Calculated properties

Calculations on hexagonal B₆Sc₂Ti (space group P6/mmm) with PBEsol+DMFT yield a γ of 6.318 mJ/(mol K²).
With r²SCAN, we obtain for hexagonal BiC₂Hf₄Se (space group P6̄m2) a distance to the convex hull of 14 meV per atom, a cohesion energy of 6.67 eV atom⁻¹, a N(EF) of 0.28 per eV per atom, a band value of the electronic specific heat coefficient of 5.20 mJ/(mol K²), a volumetric mass density of 12.53 g/cc and a ΔHf (incl. SOC) of -0.975 eV atom⁻¹.
Calculations on monoclinic CsSe₈Ti₅ (space group C2/m) with r²SCAN yield a distance to the convex hull of 0.0 meV per atom, a cohesion energy of 4.59 eV atom⁻¹, a N(EF) of 0.40 per eV per atom, a band value of the electronic specific heat coefficient of 13.0 mJ/(mol K²) and a volumetric mass density of 5.26 g/cc.
With r²SCAN, we obtain for hexagonal Sb₂ZnZr₆ (space group P6̄2m) a distance to the convex hull of 0.0 meV per atom, a cohesion energy of 5.14 eV atom⁻¹, a N(EF) of 0.45 per eV per atom, a band value of the electronic specific heat coefficient of 9.63 mJ/(mol K²), a volumetric mass density of 7.20 g/cc and a ΔHf (incl. SOC) of -0.620 eV atom⁻¹.
Calculations on ZnNi2Se3 (space group P-3m1) with r²SCAN yield a distance to the convex hull of 194 meV per atom, a cohesion energy of 3.38 eV atom⁻¹, a N(EF) of 0.17 per eV per atom, a band value of the electronic specific heat coefficient of 2.40 mJ/(mol K²) and a volumetric mass density of 6.65 g/cc.
Calculations on La2Pt4Ga3Sb (space group P-4m2) with r²SCAN yield a distance to the convex hull of 33 meV per atom, a cohesion energy of 5.21 eV atom⁻¹, a N(EF) of 0.50 per eV per atom, a band value of the electronic specific heat coefficient of 11.8 mJ/(mol K²), a volumetric mass density of 11.33 g/cc and a ΔHf (incl. SOC) of -1.026 eV atom⁻¹.
Calculations on trigonal Ca₃Ni₂P₄Zn₂ (space group P3̄m1) with r²SCAN yield a distance to the convex hull of 38 meV per atom, a cohesion energy of 3.84 eV atom⁻¹, a N(EF) of 0.35 per eV per atom, a band value of the electronic specific heat coefficient of 9.0 mJ/(mol K²) and a volumetric mass density of 4.08 g/cc.
With r2SCAN+U+rVV10, we obtain for orthorhombic Br₉Cs₃Ti₂ (space group Cmc2₁) a vibrational entropy S_vib at T = 50 K of 153 J/(mol K), a vibrational entropy S_vib at T = 100 K of 322 J/(mol K), a vibrational entropy S_vib at T = 200 K of 535 J/(mol K), a vibrational entropy S_vib at T = 298 K of 669 J/(mol K), a vibrational entropy S_vib at T = 600 K of 909 J/(mol K) and a vibrational entropy S_vib at T = 1000 K of 1086 J/(mol K).
Calculations on tetragonal AsLa₂Se (space group P4/mmm) with PET-OMAD-S (machine-learned potential) yield a S_298.15 of 168.64 J/(mol K).
Calculations on berlinite (AlO₄P) with r2SCAN, harmonic yield a r2SCAN ratio of the top to the bottom of the first phonon gap (1 if gapless) of 1.02, a vibrational zero-point energy at the r²SCAN level of 102.5 meV per atom and a vib. entropy (298 K, r2SCAN) of 89.4 J/(mol K). As measured, it has a standard entropy of 90.78 J/(mol K) (298.15 K, low-temperature calorimetry).
Calculations on orthorhombic Mn₃Sn (space group Pmmn) with r²SCAN yield a distance to the convex hull of 12 meV per atom, a cohesion energy of 3.28 eV atom⁻¹, a N(EF) of 0.70 per eV per atom, a band value of the electronic specific heat coefficient of 6.64 mJ/(mol K²), a volumetric mass density of 7.25 g/cc and a ΔHf (incl. SOC) of -0.043 eV atom⁻¹. Experimentally, Mn3Sn (P63/mmc) has a Sommerfeld coefficient of 32.48 mJ/(mol K²) (single crystal, fit over 2-15 K, low-temperature specific heat).
Calculations on tetragonal AuPPd₅ (space group P4/mmm) with r²SCAN yield a distance to the convex hull of 0.0 meV per atom, a cohesion energy of 4.24 eV atom⁻¹, a N(EF) of 0.43 per eV per atom, a band value of the electronic specific heat coefficient of 7.00 mJ/(mol K²), a volumetric mass density of 11.77 g/cc and a ΔHf (incl. SOC) of -0.344 eV atom⁻¹.